First-principles data

C6H13CdNO9 [P21, #4] was studied in r²SCAN+rVV10, where its mean Bader basin volume (N) equals 16.3 Å³, its mean Bader basin volume (H) equals 3.4 Å³, its mean Bader basin volume (Cd) equals 13.7 Å³, its mean Bader basin volume (C) equals 6.2 Å³ and its mean Bader basin volume (O) equals 16.3 Å³.
Ga2GeO4F2 [Pnma] was studied in r2SCAN meta-GGA, where its strongest infrared line equals 701 cm-1, its strongest infrared line's intensity equals 661 km/mol, its total infrared intensity equals 4927 km/mol and its highest polar longitudinal frequency equals 856 cm-1.
Within HSE06 hybrid DFT, TiSeS [R3m] is found to have a theoretical band gap of 0.12 eV.
Ba3InAs3 (barium indium arsenide) [Pnma, #62] was studied in r²SCAN+rVV10, where its elastic constant (C44) equals 24.4 GPa, its elastic constant (C55) equals 20.2 GPa and its elastic constant (C66) equals 20.0 GPa.
ilmenite-type SnTiO3 [R-3, #148] was studied in HSE06+D3, where its bulk modulus in HSE06 equals 53 GPa, its shear modulus in HSE06 equals 34 GPa and its Young's modulus in HSE06 equals 85 GPa. Experiment gives SnTiO3 (R-3) a bulk modulus of 23 GPa (synchrotron powder diffraction in a diamond anvil cell to 19 GPa).
The (101) surface of NdAuAl intermetallic [Pnma, #62] (outermost layer Nd, subsurface NdAu) was studied in r2SCAN meta-GGA, where its tensile surface stress averaged over directions equals 0.8 N/m.
Within r²SCAN+rVV10, SrI2 (strontium iodide) [Pnma, #62] (300 K) is found to have a cubic forces at classical thermal displacements percent of harmonic of 25, a four phonon percent of heat carrying phonons scattering of 8 and a tunnelling percent of conductivity of 8.
Within r2SCAN meta-GGA, TiTaN (titanium tantalum nitride) [Pnma, #62] is found to have a formation energy of -1.25 eV per atom.
CrMnIr2 intermetallic [P4/mmm, #123] was studied in DFT (PBEsol), where its plasma energy (carriers by spin, majority) equals 3.7 eV, its states at Fermi level (carriers by spin, majority) equals 0.24 per eV per atom, its electron phonon coupling lambda (carriers by spin, majority) equals 0.29, its transport electron phonon coupling (carriers by spin, majority) equals 0.30, its plasma energy (carriers by spin, minority) equals 4.2 eV and its states at Fermi level (carriers by spin, minority) equals 0.44 per eV per atom.
Within r2SCAN meta-GGA, SrPt3In3 intermetallic [P63/m, #176] is found to have an absorption of a small sphere in water (400 to 700 nm) of 22 μm²/μm³ and an absorption of a small sphere in water (700 to 1350 nm) of 4.6 μm²/μm³.
Within optB86b-vdW, SrIn2As2 [P63/mmc] is found to have a lattice constant a of 4.261 Å and a lattice constant c of 18.106 Å. Experimentally, it has a = 4.222, c = 18.11 Å (hexagonal EuIn2P2 type, single crystal, 200 K, single-crystal X-ray diffraction).
Within r2SCAN meta-GGA, Sr3TeO6 [P21/c] is found to have a density of 5.42 g/cm³, an energy above competing phases of 6 meV/atom and a cohesive energy of 5.02 eV/atom.
a BAs (110) (F-43m)/ScAlN2 (110) (Pmc21) [wurtzite (10-10)] junction was studied in r²SCAN+rVV10, where its work of separation equals 2.46 J/m², its shortest distance across equals 1.54 Å and its interface dipole equals 2.96 eV.
Within r2SCAN meta-GGA, Cu4Zn3Al2 intermetallic [P-3m1, #164] is found to have a plasma frequency of 8.02 eV, a rms Fermi velocity of 14.4 ×10⁵ m/s, a resistivity times mean free path of 11.2 ×10⁻¹⁶ Ω m², a lowest plasma frequency of 7.53 eV, a highest plasma frequency of 8.26 eV and a resistivity times mean free path along best axis of 10.5 ×10⁻¹⁶ Ω m².
Within perturbation theory (r²SCAN), V2O5 (vanadium oxide) [C2/m, #12] is found to have an electronic permittivity, as AMSET was given it of 5.3.
The point defect C_P in ordered Mg0.5Hg0.5SnP2 [I-4, #82] (in the growth limit that most favours this defect) was studied in r²SCAN+rVV10 with HSE06 band edges, where its formation energy with Fermi level in mid gap equals 2.76 eV.